First-principles data

| Crystal | Space group | Case | Method | Remark | Result | expt. |
|---|---|---|---|---|---|---|
| CrSb(SeO3)4 | P21/c | - | r²SCAN+U shifted to the HSE06 gap | - | onset of direct absorption at 1 per μm 4.35 eV; theoretical onset above band gap 0.39 eV; onset of direct absorption at 10 per μm 5.53 eV; direct absorption at 589 nm 0.00 per μm; efficiency of an ideal solar cell 0.5 μm thick by direct absorption 0.0 % | - |
| Al2InSb3 | Cc, No. 9 | - | r²SCAN and r²SCAN+rVV10 | - | largest Pockels coefficient 3.35 pm/V; largest n3r 127 pm/V; largest n3r over the permittivity along the field 9.88 pm/V | - |
| AuRhScZr | P4mm, No. 99 | - | r2SCAN meta-GGA | - | states at Fermi level with spin-orbit coupling 0.82 per eV per atom | - |
| ScZn5 | P6/mmm, No. 191 | - | r2SCAN meta-GGA | - | wavelength (dip in reflectance) 440 nm; reflectance (dip in reflectance) 49 % | - |
| orthorhombic MgSiN2 | Pna21 | Li on Mg's site | r²SCAN with HSE06 band edges | further charges may be stable | emission width at 300 K (electron capture at charge 0) 0.63 eV | - |
| NiO4TiZn | Imma, No. 74 | - | r²SCAN+U | - | field gradient Vzz (Zn) -1.67 ×10²¹ V/m²; field gradient's asymmetry (Zn) 0.95; quadrupole coupling size (Zn) 4.92 MHz; highest NQR line (Zn) 1.31 MHz; field gradient Vzz (Ni) 3.45 ×10²¹ V/m²; field gradient's asymmetry (Ni) 0.10 | - |
| FeNi(100) [P4/mmm] covered by Cr(110) [Im-3m] | - | - | r²SCAN+rVV10 | - | work of separation 4.47 J/m²; shortest distance across 2.36 Å; contact potential 0.488 eV | - |
| α-germanium | - | monovacancy (VGe) | HSE06 hybrid DFT | - | transition level above valence band (0/-1) 0.17 eV; transition level below conduction band (0/-1) 0.58 eV; transition level above valence band (-1/-2) 0.33 eV; transition level below conduction band (-1/-2) 0.42 eV; transition level above valence band (-2/-3) 0.58 eV; transition level below conduction band (-2/-3) 0.17 eV | - |
| F3FeO | P-1, No. 2 | - | HSE06 hybrid DFT | - | theoretical band gap 2.91 eV | - |
| Cd2F8Si | C2/m, No. 12 | - | r2SCAN meta-GGA | - | hole mass (along c) 1.0 m_e; hole mass (normal to the bc plane) 32 m_e | - |
| TlF3 (thallium trifluoride) | Pnma, No. 62 | positive charge carriers (holes) | r²SCAN + SOC | The holes are so heavy that they may hop rather than move in bands, which the calculation assumes | highest power factor over relaxation time (300 K) 18 ×10¹⁰ W/(m K² s); highest power factor over relaxation time (600 K) 16 ×10¹⁰ W/(m K² s); highest power factor over relaxation time (900 K) 14 ×10¹⁰ W/(m K² s) | - |
| CeHf3O8 | P1, No. 1 | Hf vacancy (VHf), lattice site 1a (0.48 0.51 0.95), growth environment most favourable for its incorporation | r²SCAN with HSE06 band edges | - | formation energy with Fermi level at valence band top (charge -4) 12.49 eV | - |
| Cr3NaSe8V2 | C2/m, No. 12 | - | r2SCAN meta-GGA | - | net magnetic moment 0.93 μB per atom | - |
| NbNi4Rh | F-43m | (100) surface, ending in 2 Ni over Nb | r2SCAN meta-GGA | - | work function 4.68 eV | - |
| C2IrLa | Cc, No. 9 | - | r2SCAN meta-GGA | - | elastic constant (C46) 2.8 GPa | - |
| zinc-blende InAs | F-43m | Sc on In's site, in the growth that favours it most | r²SCAN+rVV10 with HSE06 band edges | - | formation energy with Fermi level in mid gap 1.26 eV | - |
| MoCr5AlGa | Pmm2 | -1.2% biaxial strain in the (001) plane | DFT (PBEsol) | - | volume 12.1 Å³ per atom | - |
| 3R-WS2 | R3m | - | r²SCAN+rVV10 | - | bulk modulus 61 GPa | WS2 (P63/mmc): bulk modulus 61 GPa |
| La3SbO3 | C2/m | O vacancy, site 4i at 0.31 0 0.59 | HSE06 hybrid DFT | - | transition level above valence band (+1/0) 0.68 eV; transition level below conduction band (+1/0) 0.62 eV; transition level above valence band (0/-1) 0.76 eV; transition level below conduction band (0/-1) 0.54 eV; transition level above valence band (-1/-2) 1.14 eV; transition level below conduction band (-1/-2) 0.16 eV | - |
| LiPa9O20 | P-1 | - | r2SCAN meta-GGA | - | states at Fermi level with spin-orbit coupling 0.67 per eV per atom | - |
| C6H12N2PdS4 | P-1, No. 2 | pressure: 3 GPa | r²SCAN+D3(BJ) | doubtful | mean electron effective mass 4.74 electron masses | - |
| InIr5Ta4 | Pmmm, No. 47 | - | r2SCAN meta-GGA | - | mean interband ε2 from 800 to 2500 nm 27 | - |
| Ba3Pt | Cmcm | - | r²SCAN+rVV10 | - | plasma frequency 1.75 eV; rms Fermi velocity 2.94 ×10⁵ m/s; resistivity times mean free path 51.0 ×10⁻¹⁶ Ω m²; lowest plasma frequency 1.72 eV; highest plasma frequency 1.78 eV; resistivity times mean free path along best axis 50.1 ×10⁻¹⁶ Ω m² | - |
| wurtzite cadmium(II) sulfide | - | uniaxial strain ε = -2% along [11-20] | DFT (PBEsol) | - | volume 24.7 Å³ per atom | unstrained CdS (P63mc): volume 25.12 Å³/atom (diffraction) |
| C4NbTi4 | I4/m, No. 87 | - | r2SCAN meta-GGA | - | colour CIELAB (L*) 75; colour CIELAB (a*) 6; colour CIELAB (b*) 5; colour CIELAB (C*) 8 | - |
| rhombohedral AlBiO3 | R3c, No. 161 | N incorporated on the O sublattice (NO) | r²SCAN with HSE06 band edges | - | unpaired electrons (charge +1) 0.00; unpaired electrons (charge 0) 1; unpaired electrons (charge -1) 0.00 | - |
| AlMg2NbO6 | Fm-3m, No. 225 | - | MACE-MPA-0 (machine-learned potential) | - | lowest optical phonon at the zone centre (negative if imaginary) -307.1 cm⁻¹ | - |
| In3S6Y | P2_1/m, No. 11 | F incorporated on the S sublattice (FS), Wyckoff 2e, x = 0.96, y = 0.25, z = 0.1 | r²SCAN with HSE06 band edges | further charges may be stable | transition level above valence band (+1/0) 1.97 eV; transition level below conduction band (+1/0) 0.01 eV | - |
| Ca2N (dicalcium nitride) | R-3m, No. 166 | - | r²SCAN+rVV10 | - | interband ε2 (3 eV) 6.1; interband ε2 (5 eV) 2.8 | - |
| Bi4S3Se3 | Pmc2_1, No. 26 | - | HSE06 hybrid DFT | - | theoretical least direct gap 1.68 eV | - |
| Al4NiPdRu4 | Amm2, No. 38 | uniaxial strain ε = -0.5% along [001] | r2SCAN meta-GGA | - | lowest optical phonon at the zone centre (negative if imaginary) -40.10 cm⁻¹ | - |
| BaCs2O4Sn | I-4, No. 82 | - | HSE06 hybrid DFT | - | theoretical least direct gap 4.29 eV; theoretical band gap with spin-orbit coupling 4.19 eV; theoretical least direct gap with spin-orbit coupling 4.25 eV | - |